Within r²SCAN, tetragonal BaIr₂GaP [I4mm] is found to have an elastic constant (C11) of 206 GPa, an elastic constant (C12) of 77.2 GPa, an elastic constant (C13) of 49.8 GPa, an elastic constant (C33) of 72.4 GPa, an elastic constant (C44) of 45.7 GPa and an elastic constant (C66) of 94.3 GPa.
Within MACE-MPA-0 (machine-learned potential), trigonal CoAg₂Cu₃ (101̄0) [P3̄m1] (9.2 Å thick film) is found to have a surface energy of 0.87 J/m².
tetragonal MnHf₂MoN₂ [P4mm] was studied in r²SCAN (remark: the magnetic order is undecided), where its net moment equals 0.00 μB per atom.
Within r2SCANh, monoclinic Mo₉O₂₆ [P2/c] is found to have a largest atomic moment of 0.12 μB and a magnetisation of 0.02 T.
tetragonal CuCd₂GaS₄ [I4̄] was studied in HSE06, where its calculated band gap equals 1.83 eV.
tetragonal Ta₅Mo₃ [P4/mmm] was studied in HSE06, where its volume equals 16.9 Å³ per atom.
Within RPA+ on HSE06's orbitals, H interstitial migration in ordered Hf₀.₅Zr₀.₅O₂ (ordered ferroelectric, charge state -1) (remark: this method missed its lab check) is found to have a migration barrier (along [0 0 1]) of 0.76 eV.
cubic antiperovskite Sr₃GeO [Pm3̄m] was studied in SG4, where its volume equals 25.2 Å³ per atom. Measurements on Sr3GeO (Pnma) find a volume of 25.73 Å³/atom (diffraction).
Within r²SCAN, orthorhombic NdFeSi₂ [Cmcm] is found to have an electrons per atom (filled shells, Nd 5d) of 2.4, a band centre from the Fermi level (filled shells, Nd 5d) of -2.69 eV, an electrons per atom (filled shells, Fe 3d) of 6.9, a band centre from the Fermi level (filled shells, Fe 3d) of -2.35 eV, an electrons per atom (filled shells, Si 3p) of 2.9 and a band centre from the Fermi level (filled shells, Si 3p) of -3.56 eV.
the Si (001)–ZrGe₂ interface was studied in r²SCAN, where its interface energy equals 0.50 J/m².
Within r2SCAN+rVV10, orthorhombic YTe₂Se [Cmcm] is found to have a states at the Fermi level per eV per atom of its element (Y 4d) of 0.028, a states at the Fermi level per eV per atom of its element (Te 5s) of 0.026, a states at the Fermi level per eV per atom of its element (Te 5p) of 0.24 and a states at the Fermi level per eV per atom of its element (Se 4p) of 0.023.
Within r²SCAN, tetragonal CoNi₂InN [P4/mmm] is found to have an energy of formation of -0.07 eV per atom.
YNiGa6 [P4/mmm] was studied in r²SCAN, where its shear modulus equals 36.5 GPa, its Young's modulus equals 96.9 GPa, its Poisson ratio equals 0.33, its density equals 6.82 g/cm³, its hydrostatic bulk modulus equals 92.8 GPa and its universal anisotropy index equals 0.32.
Within r2SCAN+rVV10 with HSE06 band edges, F-43m ZnSe(110) on P-4m2 AlInP2(100) [zincblende (110)] (remark: not checked against measurements) is found to have a valence offset (film less substrate) of -0.36 eV and a conduction offset (film less substrate) of -0.20 eV.
Within r2SCAN with spin–orbit coupling, orthorhombic ZrRhP [Pnma] (remark: The undoped crystal's own electrons and holes change the coefficient by 10 μV/K or more up to 10²¹ per cm³ at 300 K, up to 10²¹ at 600 K and up to 10²¹ at 900 K, and the second set's often at heavier doping and lower temperature too. Those values, of which some even have their sign reversed, hang on the overlap, and on giving electrons and holes the same relaxation time. r2SCAN can close a real gap. HSE06 gives these bands no gap) is found to have a undoped conductivity over relaxation time (a, 300 K) of 18 ×10¹⁸ per Ω m s, a undoped conductivity over relaxation time (a, 600 K) of 25 ×10¹⁸ per Ω m s, a undoped conductivity over relaxation time (a, 900 K) of 32 ×10¹⁸ per Ω m s, a undoped conductivity over relaxation time (b, 300 K) of 17 ×10¹⁸ per Ω m s, a undoped conductivity over relaxation time (b, 600 K) of 25 ×10¹⁸ per Ω m s and a undoped conductivity over relaxation time (b, 900 K) of 36 ×10¹⁸ per Ω m s.
tetragonal YSbTe [P4/nmm] was studied in r²SCAN, where its density equals 6.61 g/cm³, its energy above competing phases equals -36 meV/atom, its cohesive energy equals 4.27 eV/atom and its states at Fermi level equals 0.16 per eV per atom.
Li2EuGeS4 [I-42m] (at 600 K) was studied in r²SCAN, where its lattice thermal conductivity within one 100 nm grain (a) equals 1.1 W/(m K), its lattice thermal conductivity within one 100 nm grain (b) equals 1.1 W/(m K) and its lattice thermal conductivity within one 100 nm grain (c) equals 0.95 W/(m K).
tetragonal BaFeIrP₂ [I4̄m2] was studied in r²SCAN, where its calculated band gap equals 0.00 eV.
orthorhombic Mg₂Pt₄Si₃ [Cmce] was studied in r²SCAN, where its states at Fermi level with spin-orbit coupling equals 0.33 per eV per atom and its cohesive energy with spin-orbit coupling equals 4.98 eV/atom.
Within r²SCAN, hexagonal La₅Pb₃S [P6₃/mcm] is found to have a magnetisation of 0.037 T and a spin polarisation at Fermi level of 58 %.
Within HSE06 with spin–orbit coupling, hole transport in monoclinic AgAuO₂ [P2₁/c] is found to have a highest power factor over relaxation time (300 K) of 14 ×10¹⁰ W/(m K² s), a highest power factor over relaxation time (600 K) of 40 ×10¹⁰ W/(m K² s) and a highest power factor over relaxation time (900 K) of 60 ×10¹⁰ W/(m K² s).
Within r²SCAN, the (11-20) surface of CsTlO2 [R-3m] (3.5 Å film) is found to have a calculated smallest direct gap of 2.278 eV.
Within r²SCAN, rhombohedral Nb₂Fe₃Co [R3̄m] is found to have a bulk modulus of 177 GPa.
cubic Ni₄InSb₁₂ [Im3̄] was studied in r²SCAN, where its interband ε2 (3 eV) equals 21 and its interband ε2 (5 eV) equals 6.4.